Simulation summary

At the r²SCAN level, NdCoSi₃ (space group I4mm) shows a mean Bader basin volume (Nd) of 17.9 Å³, a mean Bader basin volume (Co) of 14.8 Å³ and a mean Bader basin volume (Si) of 16.1 Å³.
At the r2SCAN+rVV10 level, Cu(SCN)₂ (space group P1̄) shows a volume of 16.7 Å³/atom. Experiment gives Cu(SCN)2 (P-1) a volume of 17.25 Å³/atom (300 K, diffraction).
At the r2SCAN+rVV10 level, Ba₆P₃O (space group Cmc2₁) (300 K) (remark: metallic, and in good metals electrons carry most of the heat; the lattice part leaves out scattering by electrons, so may be too high) shows a lattice thermal conductivity within one 100 nm grain (a) of 0.77 W/(m K), a lattice thermal conductivity within one 100 nm grain (b) of 0.70 W/(m K) and a lattice thermal conductivity within one 100 nm grain (c) of 1.1 W/(m K).
According to r2SCAN+U, LiSrCoF₆ (space group P2₁/c) has a nearest neighbours (Co–F) of 1.86 Å, a nearest neighbours (Li–F) of 1.93 Å and a nearest neighbours (Sr–F) of 2.40 Å.